First-principles data

Crystal & Space group & System & Theory & Remark & Result & measured \\
\hline
double-layer GaTe & - & - & r2SCAN+rVV10 & this method failed a lab check: work of separation & work of separation W_sep 0.228 J/m^2 & - \\
Fe2LaNP & Cmcm & - & r²SCAN & - & nearest-neighbour Fe–N distance 1.94 angstrom; nearest-neighbour Fe–P distance 2.37 angstrom; nearest-neighbour La–N distance 2.61 angstrom & - \\
In2PSr8 & C2/m & - & r²SCAN & - & elastic constant C46 0.4 GPa & - \\
Mg2Pd & I4/mcm & - & PET-OMat-S (machine-learned potential) & - & elastic tensor component C44 25.17 GPa; polycrystalline Poisson's ratio ν (Hill average) 0.310; longitudinal sound speed in the polycrystalline material 4.539 km/s; transverse elastic wave velocity in the polycrystal 2.381 km/s; Debye temperature from elastic constants 295.8 K & - \\
FeS4V2 & C2/m & - & PBEsol+DMFT at 600 K with a fixed double counting & - & magnetic-ion contribution to the states at the poorer edge of the DMFT gap (0 if there is no gap or a wide band sets it) 0.00 % & - \\
GePd2Sc & Fm-3m & - & r²SCAN & - & E_form -0.79 eV per atom & - \\
SrTl2 & P63/mmc & - & r²SCAN & - & principal EFG component Vzz at the Sr site 0.47 ×10²¹ V/m²; EFG asymmetry (Sr) 0.00; Sr quadrupolar coupling magnitude 3.44 MHz; maximum strontium nuclear quadrupole resonance (NQR) frequency 0.573 MHz; principal EFG component Vzz at the Tl site 9.39 ×10²¹ V/m²; EFG asymmetry (Tl) 0.00 & - \\
Ag2F6Fe & C2/m & - & r2SCAN+U & - & average Bader charge of Ag 1.05 e; average Bader charge of Fe 2.15 e; average Bader charge of F -0.71 e & - \\
AlBaHSi & P3m1 & - & r²SCAN & - & maximum phonon frequency 1375 cm⁻¹; ωLO,max at Γ 1364 cm⁻¹; ⟨ωph⟩ 407 cm⁻¹; first-moment Debye temperature 782 K; widest phononic band gap 454 cm⁻¹; E_ZPE 75.8 meV per atom & - \\
C15 HfV2 & Fd-3m & - & rev-vdW-DF2 & - & mean atomic volume 15.9 Å³ per atom & volume 16.54 Å³/atom (diffraction) \\
zero-dimensional perovskite Br6Cs4Pb & - & - & r2SCAN+rVV10 & - & energy above the convex hull 0.0 meV per atom; E_coh 3.18 eV per atom; crystal density 4.40 g/cm^3; formation energy E_f calculated with spin–orbit coupling (SOC) -1.777 eV per atom & - \\
AuBeCsS2 & Cmme & - & r2SCAN+rVV10 & - & calculated energy band gap 1.56 eV & - \\
BaRbSb & P63/mmc & - & r2SCAN+rVV10 & - & ratio of bulk to shear moduli (K/G) 1.54; longitudinal sound velocity 3.11 km/s; shear-wave speed cs 1.84 km/s; average acoustic velocity 2.03 km/s; Debye temperature (ΘD) 178 K; minimum lattice contribution to the thermal conductivity 0.32 W m⁻¹ K⁻¹ & - \\
Mg8Pd4Sr & I4/mmm & - & r²SCAN & - & nearest-neighbour Mg–Pd distance 2.77 angstrom; nearest-neighbour Sr–Mg distance 3.21 angstrom & - \\
SiCl4 & P21/c & - & r2SCAN+rVV10 & - & ratio of bulk to shear moduli (K/G) 1.53; longitudinal sound velocity 2.66 km/s; shear-wave speed cs 1.57 km/s; average acoustic velocity 1.74 km/s; Debye temperature (ΘD) 172 K; minimum lattice contribution to the thermal conductivity 0.36 W m⁻¹ K⁻¹ & - \\
CsSe3TbZn & Cmcm & V_{Cs} center & r2SCAN+rVV10 with HSE06 band edges & further charges may be stable & number of unpaired electrons (q = 0) 1; number of unpaired electrons (q = -1) 0.00 & - \\
IrZr & Pnma & - & PBEsol & - & mean atomic volume 17.9 Å³ per atom & IrZr (Pm-3m): volume 18.26 Å³/atom (diffraction) \\
Ag2MgP2S6 & C2/c & electrons & r2SCAN with spin–orbit coupling & - & absolute Seebeck coefficient S(T = 300 K) at doping level N = 1e+18 cm⁻³ -481 μV K⁻¹; absolute Seebeck coefficient S(T = 300 K) at doping level N = 1e+19 cm⁻³ -285 μV K⁻¹; absolute Seebeck coefficient S(T = 300 K) at doping level N = 1e+20 cm⁻³ -108 μV K⁻¹; absolute Seebeck coefficient S(T = 300 K) at doping level N = 1e+21 cm⁻³ -31 μV K⁻¹ & - \\
C10H8 & P21/c & at 1.5 GPa & HSE06+BSE & - & binding energy E_bind of the lowest momentum-direct exciton 1.103 eV; energy of the first bright exciton 3.221 eV; n at 589 nm including e–h interaction 2.047 & - \\
NbRhTaV & P4mm & - & r²SCAN & - & principal EFG component Vzz at the Ta site 0.50 ×10²¹ V/m²; EFG asymmetry (Ta) 0.00; Ta quadrupolar coupling magnitude 38.5 MHz; maximum tantalum nuclear quadrupole resonance (NQR) frequency 8.24 MHz; principal EFG component Vzz at the Nb site -0.22 ×10²¹ V/m²; EFG asymmetry (Nb) 0.00 & - \\
Ba2CuO8PtY2 & Pnma & - & r2SCAN+U & - & unsigned on-site spin magnetic moment (Cu, w/ SOC) 0.67 Bohr magnetons & - \\
ClCs4P & R-3m & - & r2SCAN+rVV10 & - & principal EFG component Vzz at the P site 0.84 ×10²¹ V/m²; EFG asymmetry (P) 0.00; principal EFG component Vzz at the Cl site -1.20 ×10²¹ V/m²; EFG asymmetry (Cl) 0.00; Cl quadrupolar coupling magnitude 2.37 MHz; maximum chlorine nuclear quadrupole resonance (NQR) frequency 1.19 MHz & - \\
Nb3Co4Be7B & Fm-3m & - & r²SCAN & the magnetic order is undecided & maximum atomic magnetic moment μ_max 0.35 Bohr magnetons; Js 0.00 T; magnitude of the spin polarisation of the Fermi-level density of states 0.00 %; E(lowest non-FM order) − E(FM) -0.8 meV per magnetic atom & - \\
Cu2O & P42/mnm & - & LDA & - & DOS near EF (about ±0.2 eV) 0.109 states/eV per atom & - \\
AlB2-type ZrB2 & P6/mmm & - & r²SCAN & - & out-of-plane (c-axis) ρλ product 23.97 10⁻¹⁶ Ω m² & - \\
C13H16BNO2 & C2/c & - & r2SCAN+rVV10 shifted to the HSE06 gap & - & RI at 589 nm (vibration direction 9° from a) 1.52; refractive index at 589 nm for light polarized nearly perpendicular to the ab plane 1.70; nb(589 nm) 1.89 & - \\
Ba2F24PV3 & P1 & - & HSE06 & - & crystal density 3.14 g/cm^3; energy relative to competing phases -2 meV per atom & - \\
CoMo4Nb & Cmm2 & (001) plane strained biaxially by +0.8% & PET-MAD-S 1.6 (machine-learned potential) & without LO-TO splitting & top zone-centre optical mode 226 cm⁻¹ & - \\
F5KRbSb & Cmcm & - & r2SCAN+rVV10 & - & mean atomic volume 17.0 Å³ per atom & - \\
AgHfSi2 & P4/nmm & - & r²SCAN & - & B0 129 GPa & - \\
C16H16HgN2O8S2 & P-1 & - & r2SCAN+rVV10 & - & calculated energy band gap 2.56 eV & - \\
PtSrZn2 & R-3m & - & PBEsol & without LO-TO splitting & top zone-centre optical mode 193 cm⁻¹ & - \\